Computed values

| Compound | Symmetry | System | Functional | Volume [Å³ per atom] | expt. |
|---|---|---|---|---|---|
| tetragonal ordered In0.75Al0.25P | P-4m2, No. 115 | - | DFT-PBE | 24.8 | - |
| NaLiTaNbO6 | R3 | - | MACE-MPA-0 (machine-learned potential) | 11.8 | - |
| hcp tin | - | - | DFT-PBE | 27.5 | Sn (I41/amd): volume = 27.05 Å³/atom (diffraction) |
| cubic LaNiBi | F-43m, No. 216 | - | DFT-r2SCAN | 25.1 | - |
| rhombohedral RuGa | R-3m, No. 166 | - | DFT-PBEsol | 13.4 | RuGa (Pm-3m): volume = 13.64 Å³/atom (diffraction) |
| monoclinic Bi2ZnPdO6 | P21/c, No. 14 | - | DFT-r2SCAN | 12.5 | - |
| hexagonal titanium dicarbide | P6/mmm, No. 191 | - | DFT-PBEsol | 7.7 | - |
| orthorhombic YMgGa | Pnma, No. 62 | - | DFT-PBE | 23.0 | YMgGa (P-62m): volume = 22.47 Å³/atom (293 K, diffraction) |
| half-Heusler ScPdSb | F-43m | at 6 GPa | DFT-PBEsol | 19.8 | - |
| tetragonal Tl5Te2I | I4/mcm, No. 140 | - | DFT-r2SCAN | 36.0 | - |
| B1 zirconium nitride | - | -0.75% biaxial strain in the (001) plane | DFT-r2SCAN | 11.9 | unstrained ZrN (Fm-3m): volume = 11.99 Å³/atom (diffraction) |
| C | Fd-3m | at 6 GPa | PET-OMAD-S (machine-learned potential) | 5.5 | C (Fd-3m) at ambient pressure: volume = 5.67 Å³/atom (diffraction) |